The first ionization energy of the actinium atom is 5.38 eV.

The first ionization energy of thorium is 6.31 eV.